Calculated properties

compound  symmetry  case  method  average volume per atom [Å³/atom]  experimental value
Sr2Cu9Al  Cmmm, orthorhombic  -  r²SCAN  16.0  -
ReTiB2  Amm2  -  SOGGA11  10.4  -
Pb2V2O5(SeO3)2  P-1, triclinic  -  SCAN  14.0  volume 14.04 Å³/atom (293 K, diffraction)
1T-PtSe2  P-3m1, trigonal  +1.5% biaxial strain in the (0001) plane  r²SCAN+D3(BJ)  20.8  unstrained PtSe2 (P-3m1): volume 20.18 Å³/atom (diffraction)
TaCoIr2  I-4m2, tetragonal  -  HSE  13.9  -
CsRbCa2AsSb  P4mm  -  DFT-LDA  36.3  -
Au3NbS3Te  R3m, rhombohedral  -  HSE  27.2  -
RbLuGeS3  P2_1/m, monoclinic  -  r²SCAN+rVV10  26.6  -
ordered Ga1.75Al0.25PBi  R3m, rhombohedral  -  r²SCAN  25.8  -
Cs2UO2Se2  C2/m, monoclinic  -  r²SCAN+rVV10  29.1  -
Ca2NiTeO6  P2_1/c, monoclinic  -  r²SCAN+U  11.6  -
zinc blende AlAs  F-43m, cubic  -  HSE  23.0  volume 22.67 Å³/atom (diffraction)